We ran r²SCAN on hexagonal Lu$_3$RhAg$_2$Sn$_3$ in P$\bar{6}$2m and found that its bulk modulus is 97 GPa. We ran PET-OMAD-S (machine-learned potential) on cubic Mg$_8$PbGe$_3$ in Pm$\bar{3}$m and found that its bulk modulus is 46 GPa. When orthorhombic CsReN$_2$S in Pbcm is calculated with r²SCAN, the bulk modulus is 16 GPa. We ran GGA-PBEsol on rock-salt SnSe in Fm-3m and found that its bulk modulus is 58 GPa. In the lab, SnSe (Pnma) shows a bulk modulus of 31 GPa (isothermal). We ran GGA-PBEsol on trigonal ScCuS$_2$ in P3m1 and found that its bulk modulus is 97 GPa. When trigonal CaMg$_2$SbAs in P$\bar{3}$m1 (superlattice with a 2 + 2 repeat) is calculated with GGA-PBEsol, the bulk modulus is 47 GPa. When HfSiC2 in P3m1 is calculated with DFT-LDA, the bulk modulus is 180 GPa. We ran GGA-PBEsol on hexagonal TaGa$_2$ in P6/mmm and found that its bulk modulus is 149 GPa. When tetragonal TlCuBr$_2$ in I$\bar{4}$2d is calculated with r2SCAN+rVV10, the bulk modulus is 28 GPa. We ran r²SCAN on hexagonal TiTa$_4$As$_3$P$_2$ in P6$_3$/mmc and found that its bulk modulus is 181 GPa. We ran PET-OMAD-S (machine-learned potential) on wurtzite boron monophosphide (pressurized to 16 GPa) and found that its bulk modulus is 222 GPa. Experimentally, BP (cubic, F-43m) at ambient pressure has a bulk modulus of 165 GPa. We ran WC on tetragonal LaSn$_2$Pb in P4/mmm and found that its bulk modulus is 60 GPa. When CePa2O7 in R-3m is calculated with r2SCAN+U, the bulk modulus is 203 GPa. We ran r²SCAN on Ti4VAlTe2 in I4/mcm and found that its bulk modulus is 117 GPa. When tetragonal Mo$_4$Ni$_3$Ga$_2$ in I4/mmm is calculated with GGA-PBE, the bulk modulus is 190 GPa. When cubic CuRh$_3$ in Pm$\bar{3}$m is calculated with GGA-PBEsol, the bulk modulus is 255 GPa. When tetragonal La$_2$CoGaO$_6$ in P4/m is calculated with r2SCAN+U, the bulk modulus is 198 GPa. When Mo2ReSi6 in I4/mmm is calculated with r²SCAN, the bulk modulus is 227 GPa. We ran GGA-PBEsol on α-lithium metaaluminate in R$\bar{3}$m (ε$_{biax}$ = +0.8% in the (11$\bar{2}$0) plane) and found that its bulk modulus is 140 GPa. We ran r²SCAN on GdH3 in P63/mmc and found that its bulk modulus is 84 GPa. Experiment gives GdH3 (hexagonal (hcp metal sublattice)) a bulk modulus of 80 GPa (pressure derivative fixed at 4, equation of state fit). We ran r²SCAN on hexagonal BaAuPb in P6$_3$/mmc and found that its bulk modulus is 40 GPa. When antifluorite Li2Te in Fm-3m is calculated with GGA-PBEsol, the bulk modulus is 27 GPa. When monoclinic iron orthoniobate in P2/c is calculated with r2SCAN+U, the bulk modulus is 201 GPa. We ran GGA-PBE on cubic Ti$_6$SnBi in Pm$\bar{3}$ (spin-restricted) and found that its bulk modulus is 112 GPa. We ran r2SCAN+rVV10 on monoclinic SnPO$_4$ in C2 and found that its bulk modulus is 38 GPa. We ran GGA-PBEsol on cubic AlSb (aluminium antimonide) in F$\bar{4}$3m ([001], [110] shear strain component = +3.6%) and found that its bulk modulus is 54 GPa. When unstrained AlSb (zincblende, F-43m) is measured, the bulk modulus is 58 GPa. When L10 titanium monoaluminide (pressurized to 6 GPa) is calculated with GGA-PBEsol, the bulk modulus is 143 GPa. In the lab, TiAl (γ, P4/mmm) at ambient pressure shows a bulk modulus of 110 GPa (298 K). We ran GGA-PBE on tetragonal RuCoAl$_2$ in P4/mmm and found that its bulk modulus is 188 GPa. We ran r2SCAN+rVV10 on rhombohedral Ba$_3$MnO$_4$ in R$\bar{3}$c and found that its bulk modulus is 80 GPa. When HfMoN2 in P-6m2 is calculated with GGA-PBEsol, the bulk modulus is 312 GPa. We ran MACE-MPA-0 (machine-learned potential) on rhombohedral RbO$_3$I in R3m and found that its bulk modulus is 18 GPa. When triclinic WMoO$_5$Cl$_2$ in P$\bar{1}$ is calculated with r2SCAN+rVV10, the bulk modulus is 37 GPa.